DFT results

| formula | space group | system | functional | result | measured |
|---|---|---|---|---|---|
| HfH | P4₂/mmc | element: H | a learned potential, harmonic, at constant volume, on a structure that the potential relaxed and DFT didn't | MLIP harmonic C_V(298 K) 26.2 J/(mol K) | - |
| chalcopyrite GaP₀.₅As₀.₅ | I-42d | - | PBEsol | frequency of the lowest Γ-point optical mode (negative values denote imaginary frequencies) 82.58 cm-1; mean linear thermal expansivity at 300 K 5.219 ppm/K; Grüneisen coefficient at a temperature of 300 K 0.681; constant-pressure heat capacity at 300 K 45.24 J/(mol K); S at 298.15 K 59.54 J/(mol K) | GaP0.5As0.5 (alloy, F-43m): linear thermal expansion coefficient = 5.91 10⁻⁶/K (lattice constant measurements) |
| AlB2-type TaB₂ | P6/mmm | - | PBEsol | frequency of the lowest Γ-point optical mode (negative values denote imaginary frequencies) 414.0 cm-1; mean linear thermal expansivity at 300 K 6.188 ppm/K; α_⊥c(300 K) 3.337 ppm/K; c-axis coefficient of thermal expansion (CTE) at 300 K 11.89 ppm/K; Grüneisen coefficient at a temperature of 300 K 1.937; constant-pressure heat capacity at 300 K 50.52 J/(mol K) | linear thermal expansion coefficient = 8.2 10⁻⁶/K, linear thermal expansion coefficient = 5.85 10⁻⁶/K (polycrystal, in the basal plane, 298 to 1023 K, high-temperature X-ray diffraction), linear thermal expansion coefficient = 7.14 10⁻⁶/K (polycrystal, along c, 298 to 1023 K, high-temperature X-ray diffraction), heat capacity = 48.12 J/(mol K) (AlB2 type) |
| YAlGe | Cmcm | element: Ge | PBEsol, harmonic, at constant volume | constant-volume heat capacity at 298 K (PBEsol, harmonic approximation) 69.9 J/(mol K) | - |
| SiGe | P-6m2 | - | PET-OMAD-S (machine-learned potential) | frequency of the lowest Γ-point optical mode (negative values denote imaginary frequencies) 67.64 cm-1; mean linear thermal expansivity at 300 K 3.044 ppm/K; α_⊥c(300 K) 3.700 ppm/K; c-axis coefficient of thermal expansion (CTE) at 300 K 1.730 ppm/K; Grüneisen coefficient at a temperature of 300 K 0.407; constant-pressure heat capacity at 300 K 43.36 J/(mol K) | - |
| HgRbAs | P6₃/mmc | - | PBEsol, quasi-harmonic to first order, at constant pressure | isobaric heat capacity C_p at 300 K (PBEsol) 75.6 J/(mol K) | - |
| Pd | - | under 8 GPa | PBE | mean linear thermal expansivity at 300 K 9.523 ppm/K; Grüneisen coefficient at a temperature of 300 K 2.151; constant-pressure heat capacity at 300 K 25.51 J/(mol K); S at 298.15 K 35.60 J/(mol K) | Pd (Fm-3m) at ambient pressure: linear thermal expansion coefficient = 11.9 10⁻⁶/K (273 to 373 K), heat capacity = 25.9 J/(mol K) (273 to 373 K), standard entropy = 37.82 J/(mol K) (298 K); Pd (fcc, Fm-3m) at ambient pressure: Grüneisen parameter = 2.23 |
| TiLaLiO₄ | I-4 | - | PBEsol, harmonic | ω_upper/ω_lower for the first phonon band gap (PBEsol, 1 if none) 1.13; zero-point vibrational energy calculated with PBEsol 67.2 meV atom⁻¹; phonon entropy at 298 K calculated with the PBEsol functional 141.4 J/(mol K) | - |
| V₃P | Pm-3n | - | a learned potential, quasi-harmonic to first order, at constant pressure, on a structure that the potential relaxed and DFT didn't | molar heat capacity C_p at 300 K using a machine-learning force field 88.0 J/(mol K) | - |
| rock-salt BaTe | Fm-3m | - | PBEsol | mean linear thermal expansivity at 300 K 14.84 ppm/K; Grüneisen coefficient at a temperature of 300 K 1.464; constant-pressure heat capacity at 300 K 50.18 J/(mol K); S at 298.15 K 100.24 J/(mol K) | standard entropy = 99.6 J/(mol K) (298 K) |
| CdLiI₃ | P3m1 | - | r2SCAN+rVV10, harmonic | band-edge frequency ratio f_upper/f_lower of the first phononic bandgap calculated with r2SCAN (1 if no gap exists) 1.58; zero-point energy (r2SCAN) 22.1 meV atom⁻¹; r2SCAN phonon entropy S_ph(298 K) 241.0 J/(mol K); r2SCAN harmonic phonon heat capacity at 298 K 119.0 J/(mol K) | - |
| cubic perovskite NiCaH₃ | - | - | r2SCAN, harmonic | band-edge frequency ratio f_upper/f_lower of the first phononic bandgap calculated with r2SCAN (1 if no gap exists) 2.69; zero-point energy (r2SCAN) 120.7 meV atom⁻¹; r2SCAN phonon entropy S_ph(298 K) 64.5 J/(mol K); ω_tilt of the octahedra in r2SCAN (< 0 if imaginary) 695 cm-1 | - |
| In₂Mg₃N₄ | P-3m1 | - | a learned potential, harmonic, at constant volume, on a structure that the potential relaxed and DFT didn't | MLIP harmonic C_V(298 K) 172.8 J/(mol K) | - |
| Zn₄AuPt₃ | I4/mmm | - | PET-MAD, harmonic, at constant volume, on a structure that the potential relaxed and DFT didn't | MLIP harmonic C_V(298 K) 192.0 J/(mol K) | - |
| ordered PbSe₀.₂₅S₀.₇₅ | Pm-3m | - | LDA | mean linear thermal expansivity at 300 K 19.04 ppm/K; Grüneisen coefficient at a temperature of 300 K 2.313; constant-pressure heat capacity at 300 K 50.42 J/(mol K); S at 298.15 K 91.42 J/(mol K) | - |
| TiHf₂GeO₈ | I-4 | - | a learned potential, harmonic, on a structure that the potential relaxed and DFT didn't | upper edge divided by lower edge of the lowest-frequency gap in the phonon spectrum computed with a machine-learning force field (1 without a gap) 1; zero-point energy from a machine-learned potential 76.2 meV atom⁻¹; vibrational entropy at 298 K by a learned potential 205 J/(mol K) | - |
| LaNaO₂ | R-3m | - | PBEsol | S at 298.15 K 111.52 J/(mol K) | - |
| Mg₂H₁₃B₃ | C2 | - | r2SCAN, harmonic | band-edge frequency ratio f_upper/f_lower of the first phononic bandgap calculated with r2SCAN (1 if no gap exists) 1.39; zero-point energy (r2SCAN) 198.5 meV atom⁻¹; r2SCAN phonon entropy S_ph(298 K) 207 J/(mol K); r2SCAN harmonic phonon heat capacity at 298 K 184 J/(mol K) | - |
| YB₆ | Pm-3m | - | r2SCAN, harmonic, at constant volume | r2SCAN harmonic phonon heat capacity at 298 K 94.5 J/(mol K) | - |
| Bi₃Pb₅Te₁₀ | P-3m1 | - | a learned potential, harmonic, at constant volume, on a structure that the potential relaxed and DFT didn't | MLIP harmonic C_V(298 K) 443 J/(mol K) | - |
| ordered In₀.₅Al₀.₅Sb | P3m1 | - | PET-OMAD-S (machine-learned potential) | S at 298.15 K 78.68 J/(mol K) | - |
| InLi₃Cl₆ | Fmmm | - | PBEsol, harmonic | ω_upper/ω_lower for the first phonon band gap (PBEsol, 1 if none) 1; zero-point vibrational energy calculated with PBEsol 33.5 meV atom⁻¹; phonon entropy at 298 K calculated with the PBEsol functional 326 J/(mol K); constant-volume heat capacity at 298 K (PBEsol, harmonic approximation) 232 J/(mol K) | - |
| Ga₂Mg | P6₃/mmc | at: M | PBEsol, harmonic | ω_upper/ω_lower for the first phonon band gap (PBEsol, 1 if none) 1; zero-point vibrational energy calculated with PBEsol 27.0 meV atom⁻¹; phonon entropy at 298 K calculated with the PBEsol functional 111.3 J/(mol K); PBEsol minimum phonon frequency at M (imaginary frequencies shown as negative) 2 cm-1 | - |
| ordered Mg₀.₅Zn₀.₅Te | P3m1 | - | PET-OMAD-S (machine-learned potential) | S at 298.15 K 80.98 J/(mol K) | - |
| TaH | Cmc2₁ | element: H | PET-OMat, harmonic (on a structure that the potential relaxed and DFT didn't) | upper edge divided by lower edge of the lowest-frequency gap in the phonon spectrum computed with a machine-learning force field (1 without a gap) 5.38; zero-point energy from a machine-learned potential 131.8 meV atom⁻¹; vibrational entropy at 298 K by a learned potential 40.4 J/(mol K); MLIP harmonic C_V(298 K) 26.2 J/(mol K); centroid of the H partial VDOS from a machine-learned force field (MLFF) 1291 cm-1; MLIP-predicted per-axis RMS thermal displacement of H atoms at 298 K 0.129 Å | - |
| LaMo2Si2B | P4/mmm | - | PBEsol, quasi-harmonic to first order, at constant pressure, with the electrons' part, if any | isobaric heat capacity C_p at 300 K (PBEsol) 130.2 J/(mol K) | - |
| ordered Mg₀.₅Zn₀.₅O | R-3m | - | PET-OMAD-S (machine-learned potential) | S at 298.15 K 37.02 J/(mol K) | - |
| CsLaS2 | R-3m | - | PBEsol | mean linear thermal expansivity at 300 K 13.86 ppm/K; Grüneisen coefficient at a temperature of 300 K 1.340; constant-pressure heat capacity at 300 K 97.12 J/(mol K); S at 298.15 K 159.20 J/(mol K) | - |
| DyPt3Ga2 | P63/mmc | - | r2SCAN, quasi-harmonic to first order, at constant pressure, with the electrons' part, if any | heat capacity at constant pressure at 300 K (r2SCAN) 149.4 J/(mol K) | - |
| CuNiPt2O6 | Immm | - | PET-OMat, harmonic, at constant volume, on a structure that the potential relaxed and DFT didn't | MLIP harmonic C_V(298 K) 187 J/(mol K) | - |
| ordered Hg₀.₅Zn₀.₅Se | R3m | - | PET-OMAD-S (machine-learned potential) | frequency of the lowest Γ-point optical mode (negative values denote imaginary frequencies) 31.31 cm-1; mean linear thermal expansivity at 300 K 4.249 ppm/K; Grüneisen coefficient at a temperature of 300 K 0.445; constant-pressure heat capacity at 300 K 48.14 J/(mol K); S at 298.15 K 86.78 J/(mol K) | - |
| body-centered cubic Ta | - | - | PBEsol | mean linear thermal expansivity at 300 K 6.793 ppm/K; Grüneisen coefficient at a temperature of 300 K 1.807; constant-pressure heat capacity at 300 K 25.44 J/(mol K); S at 298.15 K 41.21 J/(mol K) | linear thermal expansion coefficient = 6.5 10⁻⁶/K (body-centered cubic), Grüneisen parameter = 1.75 (293 K, from expansion), heat capacity = 25.3 J/(mol K) (273 to 373 K, mean over range), standard entropy = 41.51 J/(mol K) (bcc, 298 K) |